DFT results

| Formula | Symmetry | System | Theory | Result | experimental value |
|---|---|---|---|---|---|
| cubic rubidium borohydride | F-43m, cubic | - | r²SCAN0 | modulus of elasticity in shear (isotropic) 8.71 GPa; aggregate Young's modulus 21.7 GPa; polycrystalline Poisson's ratio ν 0.246; elastic tensor component C11 34.5 GPa; elastic tensor component C12 4.2 GPa; elastic tensor component C13 4.2 GPa | - |
| KFeO₂ (potassium ferrite) | Pbca, orthorhombic | - | RPBE | formation energy per atom -1.44 eV/atom | formation enthalpy = -691 kJ/mol (298 K, thermochemical tables) |
| AlGaY | C2/m, monoclinic | - | r²SCAN | electric field gradient (EFG) V_zz at aluminum nuclei 1.27 ×10²¹ V/m²; Al-site field-gradient asymmetry parameter 0.17; abs(C_Q) for Al 4.52 MHz; frequency of the uppermost Al NQR line 1.35 MHz | - |
| Np(PO4)F | P21/c | - | r²SCAN | bulk elastic modulus 118 GPa | - |
| C10H20N2O8 | Pc | - | r²SCAN+rVV10 | formation energy per atom -0.57 eV/atom | - |
| Ba₂Ca₂OP₂ | I4/mmm, tetragonal | p-type transport | HSE06 + SOC | Seebeck coefficient (1e+18 cm⁻³ doping, 300 K) 404 μV/K; Seebeck coefficient (1e+19 cm⁻³ doping, 300 K) 218 μV/K; Seebeck coefficient (1e+20 cm⁻³ doping, 300 K) 99 μV/K | - |
| Sc3Ru2RhAl3 | P-62m | - | r²SCAN | ⟨V_Bader⟩(Sc) 10.9 Å3; ⟨V_Bader⟩(Ru) 30.2 Å3; ⟨V_Bader⟩(Rh) 31.1 Å3; ⟨V_Bader⟩(Al) 9.1 Å3 | - |
| GeNdRh₂Si | P4/mmm, tetragonal | - | r²SCAN | formation energy per atom -1.06 eV/atom | - |